Calculated properties

[HSE06] RbLiFe₂Br₈ in C2/m, no. 12: magnitude of the largest Fe magnetic moment within atomic spheres = 3.93 μB, magnitude of the largest Br magnetic moment within atomic spheres = 0.14 μB
[HSE06] LiCa₂Mn₂Si₅O₁₄(OH) in P-1, no. 2: magnitude of the largest Mn magnetic moment within atomic spheres = 4.25 μB
[HSE06] PaOICl in R3m, no. 160: magnitude of the largest Pa magnetic moment within atomic spheres = 0.73 μB
[HSE06] Zn₂Cr₅(PO₄)₆ in P-1, no. 2: magnitude of the largest Cr magnetic moment within atomic spheres = 3.14 μB
[HSE06] Sr2FeHfO6 in C2/m: magnitude of the largest Fe magnetic moment within atomic spheres = 3.41 μB
[HSE06] FeHf₂F₁₁ in Ibam, no. 72: magnitude of the largest Fe magnetic moment within atomic spheres = 4.12 μB
[HSE06] Ca₂CeTaN₄ in P2/m, no. 10: magnitude of the largest Ce magnetic moment within atomic spheres = 0.57 μB
[HSE06] SrPbMn₂Cl₈ in I-4m2, no. 119: magnitude of the largest Mn magnetic moment within atomic spheres = 4.33 μB
[HSE06] LaCeN₂ in R-3m, no. 166: magnitude of the largest Ce magnetic moment within atomic spheres = 0.76 μB
[HSE06] FrYbTe2 in R-3m: magnitude of the largest Yb magnetic moment within atomic spheres = 0.93 μB
[HSE06] TlMn₂O₄ in C2/c, no. 15: magnitude of the largest Mn magnetic moment within atomic spheres = 4.13 μB
[HSE06] HgSbF₆ in P4₂/mcm, no. 132: magnitude of the largest Hg magnetic moment within atomic spheres = 0.31 μB
[HSE06] SrF₃ in P2₁/m, no. 11: magnitude of the largest F magnetic moment within atomic spheres = 0.49 μB
[HSE06] NiInO₃ in Pnma, no. 62: magnitude of the largest Ni magnetic moment within atomic spheres = 1.15 μB
[HSE06] MnO2 in R-3m: magnitude of the largest Mn magnetic moment within atomic spheres = 2.70 μB [measured: MnO2 (P42/mnm): ordered moment 2.34 μB (for Mn)]
[HSE06] CrTa₂O₆ in P-1, no. 2: magnitude of the largest Cr magnetic moment within atomic spheres = 3.12 μB